Compound	Space group	System	expt.	Functional	Remark	Result
SnTiSr2O6	Fm-3m, #225	-	-	DFT (r2SCAN)	-	energy separation ΔE to the next valence band 0.00 eV
NiYGe2	Cmcm, #63	(001) slab, t_film = 4.1 Å	-	DFT (PBEsol)	-	electronic DOS in a window of about ±0.2 eV centered on the Fermi energy 0.952 states/eV per atom
PdRb2C2	P-3m1, #164	-	-	DFT (r2SCAN)	-	optical dielectric constant 4.77; phonon contribution to the static permittivity 5.88; refractive index 2.18; birefringence magnitude 0.881; electronic zero-frequency reflectivity R(0) 0.138; electronic part of the polarisability (αel) 17.6 Å³ per formula unit
chalcopyrite ZnSiSb2	-	-	-	MGGAC	-	hole effective mass mh* harmonically averaged over directions 0.209 m₀
Mg3AuZn8	R3m	-	-	DFT (r2SCAN)	-	DOS at the Fermi level (SOC included) 0.24 per eV per atom
Mg3PtO8B2	C2/m, #12	(100) slab, top layer O, then Mg, O and B, from the bulk band edges	-	DFT (r2SCAN)	-	surface ionisation energy 6.68 eV
V	Im-3m, #229	(100) slab, top layer V, then V	-	DFT (r2SCAN)	-	scalar surface stress ½ Tr f (positive if tensile) 1.7 N/m
FeCsBr4	Pnma, #62	-	-	r²SCAN+U+rVV10	-	mh* (∥ b) 0.62 m₀; effective mass of holes in the a direction 7.1 m₀
MoW4C4	I4/m, #87	-	-	PET-MAD-S 1.6 (machine-learned potential)	-	lowest zone-center optical phonon frequency (negative if imaginary) 93.63 cm-1
AlAsTe3	R3m, #160	-	-	HSEsol	-	heat of formation -0.24 eV per atom
Na9O2Br3	P-3m1, #164	-	-	r²SCAN shifted to the HSE06 gap	-	theoretical absorption edge offset above Eg 0.55 eV; optical absorption edge at 10 μm⁻¹ (direct transitions only) 1.60 eV; α_direct at λ = 589 nm 31 per μm; maximum theoretical PV efficiency for a 0.5-micrometer-thick absorber (direct absorption only) 17.4 %
In2SrSe2S2	Cccm, #66	temperature: 300 K	-	r²SCAN+rVV10	-	lattice thermal conductivity κL 2.3 W/m-K; lattice contribution to thermal conductivity in the isotopically pure limit 2.3 W/m-K; lattice thermal conductivity at a grain size of 100 nm 1.5 W/m-K; lattice thermal diffusivity 1.6 mm²/s; isochoric volumetric heat capacity 1.43 MJ/(m³ K); heat-capacity-weighted anharmonic linewidth-to-frequency ratio in percent 2.5
Cs2Rb4Zn2O5	C2/m	-	-	r²SCAN shifted to the HSE06 gap	-	n(0) 1.78; optical dielectric constant 3.16; optical constant n at 589 nm 1.83; double refraction at long wavelengths 0.063; birefringence (λ = 589 nm) 0.089; Abbe value 17
GaRh2	Pnma, #62	-	-	DFT (r2SCAN)	-	free-carrier plasma frequency 3.30 eV; √⟨v_F²⟩ 3.07 ×10⁵ m/s; resistivity–mean free path product (ρλ) 14.7 ×10⁻¹⁶ Ω m²; plasma frequency along the direction where it is lowest 2.45 eV; ħω_p (max) 3.92 eV; ρλ along the most favorable axis 10.9 ×10⁻¹⁶ Ω m²
Pd7Mg3As4	C2/m, #12	-	-	DFT (r2SCAN)	-	heat of formation -0.52 eV per atom
lorandite (TlAsS2)	-	using the r2SCAN-rVV10 relaxed structure	band gap 2.25 eV (lorandite, single crystal, polarized optical spectroscopy)	LC-ωPBE	-	theoretical energy band gap 6.52 eV
Ca2LaCd2Ge2O12As	I4_1/acd, #142	-	-	hybrid DFT (HSE06)	-	theoretical Eg (direct) 3.80 eV
monoclinic HfO2	P2_1/c, #14	Al substituting for Hf	-	r²SCAN with HSE06 band edges	-	PL band width W(300 K) for electron capture by the 0 state 0.68 eV
Cr2S3	R-3c, #167	-	Cr2S3 (phase not stated): band gap 0.9 eV	hybrid DFT (HSE06)	-	theoretical energy band gap 1.48 eV
Pt2S3	R-3m, #166	temperature: 600 K	-	r²SCAN+rVV10	-	size of cubic forces relative to harmonic forces in per cent for classical thermal motion 21; percent 4-phonon contribution to τ⁻¹ of heat-carrying phonons 12; percentage of κ_lat carried by phonon coherences 1
YMgGa3	I-4m2	-	-	DFT (r2SCAN)	-	ρλ product along the least favorable axis 18.0 ×10⁻¹⁶ Ω m²
ScKSe2	R-3m, #166	-	-	DFT (r2SCAN)	-	lowest zone-center optical phonon frequency (negative if imaginary) 108.9 cm-1; isotropic average of the lattice thermal conductivity tensor at 300 K 5.273 W/m-K; lattice thermal conductivity perpendicular to the c axis at 300 K 6.116 W/m-K; c-axis lattice thermal conductivity at 300 K 3.587 W/m-K; mean κ_lat of the monoisotopic crystal at T = 300 K 5.431 W/m-K
Sn2PtBa	Cmcm, #63	-	-	DFT (r2SCAN)	-	NN Pt–Sn separation 2.77 Å; NN Ba–Sn separation 3.51 Å
AlVSc	Imma, #74	-	-	DFT (r2SCAN)	-	DOS at EF 0.76 per eV per atom
RhMg2H5	P4/nmm, #129	-	-	DFT (r2SCAN)	-	theoretical Eg (direct) 1.98 eV
ZrCuAgTe3	C2/m, #12	mobile electrons	-	r²SCAN+SOC	The undoped crystal's own electrons and holes change the coefficient by 10 μV/K or more up to 10¹⁸ per cm³ at 300 K, up to 10¹⁹ at 600 K and up to 10²⁰ at 900 K, and the second set's often at heavier doping and lower temperature too. Those values, of which some even have their sign reversed, hang on the gap, and on giving electrons and holes the same relaxation time. r2SCAN usually makes a gap too narrow. HSE06 gives these bands a gap of 0.54 eV	thermoelectric power at 900 K and a carrier density of 1e+18 cm⁻³ 19 uV/K; thermoelectric power at 900 K and a carrier density of 1e+19 cm⁻³ -24 uV/K; thermoelectric power at 900 K and a carrier density of 1e+20 cm⁻³ -210 uV/K; thermoelectric power at 900 K and a carrier density of 1e+21 cm⁻³ -88 uV/K
InUBr5	C2/c	-	-	r²SCAN+U	-	volume per atom 39.6 Å³ per atom
XeIF7(112) (I4/m)/BaSnO3(110) (Pm-3m) heterointerface	-	-	-	r²SCAN+rVV10 with HSE06 band edges	-	VBM of XeIF7 relative to BaSnO3 -1.16 eV; CBM of XeIF7 relative to BaSnO3 0.952 eV
FeB-type CuLa	-	-	-	the DFT code's r²SCAN, from the elastic constants	-	longitudinal elastic wave velocity of the polycrystalline aggregate 3.23 km s⁻¹; polycrystalline transverse sound velocity 1.42 km s⁻¹; Debye temperature θD calculated from elastic constants 160 K
CaAg2Se2	P-3m1	on the lattice of CaAg2Te2	-	hybrid DFT (HSE06)	-	theoretical energy band gap 1.26 eV
Al8Ag3Ca3	Immm, #71	-	-	DFT (r2SCAN)	-	average volume of calcium atoms by Bader partitioning 14.2 Å^3; average volume of silver atoms by Bader partitioning 25.2 Å^3; average volume of aluminum atoms by Bader partitioning 20.5 Å^3
Ag2GeSbS4	Pmn2_1, #31	(010) slab, t_film = 12.0 Å	-	DFT (PBEsol)	-	electronic DOS in a window of about ±0.2 eV centered on the Fermi energy 0.180 states/eV per atom